According to optB88-vdW, C15 SmRh₂ has an a of 7.596 Å. Experiment gives it a = 7.505 Å (diffraction).

According to r2SCAN, Ca2GaAlO5 [Ima2] has a first moment of the normalized calcium partial phonon density of states of 237 cm-1, a first moment of the normalized gallium partial phonon density of states of 253 cm-1, a first moment of the normalized aluminum partial phonon density of states of 394 cm-1 and a first moment of the normalized oxygen partial phonon density of states of 443 cm-1.

According to r2SCAN, LaHfSb [I4/mmm] has a magnetic moment of 0.00 Bohr magnetons per atom.

According to r2SCAN, Ga₂PN [P4/mmm] ((001) biaxial strain, ε = +1.2%) has an a of 3.397 Å, a c-axis lattice parameter of 4.696 Å, a density of 5.651 g/cm3, an average nearest-neighbor distance of 2.348 Å, a shortest P–X distance (X in the first shell) of 2.348 Å and a first-shell P bond distance (max.) of 2.402 Å.

At the r2SCAN level, Zr4AuC2Bi [P-6m2] shows an optical absorption per unit volume of a small spherical particle in water between 400 and 700 nm of 17 μm²/μm³ and an optical absorption per unit volume of a small spherical particle in water between 700 and 1350 nm of 6.3 μm²/μm³.

According to r2SCAN with hybrid band edges, amorphous Al0.8Mg0.2O1.02N0.25 on GaN (remark: a learned potential made the glass) has a hole injection barrier of 0.401 eV.

According to r2SCAN, Hf₃ZrSb₂P₂ [P3m1] has an EFG tensor eigenvalue Vzz for Zr of -1.63 ×10²¹ V/m², an electric field gradient asymmetry η at the zirconium nucleus of 0.00, a magnitude of the Zr quadrupole coupling constant of 6.94 MHz and a Zr NQR frequency ν_NQR (highest line) of 2.08 MHz.

At the PBEsol level, GdScO₂ [R-3m] (under an applied pressure of 8 GPa) shows a maximum atom-resolved spin moment of 6.828 μ_B.

At the r2SCAN level, double half-Heusler Ti₂Ni₂InSb (temperature: 600 K) shows a lattice thermal conductivity along the a axis within a single 100 nm grain of 4.6 W/m·K, a lattice thermal conductivity along the b axis within a single 100 nm grain of 4.6 W/m·K and a lattice thermal conductivity along the c axis within a single 100 nm grain of 4.2 W/m·K.

At the r2SCAN+U level, uranium(IV) oxide [Fm-3m] shows an elastic tensor component C33 of 379 GPa, an elastic tensor component C44 of 65.4 GPa and an elastic tensor component C66 of 65.4 GPa. In the lab, it shows a C44 of 59.7 GPa (experiment of Fritz).

According to r2SCAN, VMo₂Cr [Pmna] has a formation energy of 0.23 eV/atom.

According to r2SCAN+rVV10 with HSE06 band edges, Al_Zn in MgZnSe₂ [Pmn2₁] has a (+/0) level relative to the valence band maximum of 2.97 eV and a (+/0) level's depth below the conduction band minimum of 0.04 eV.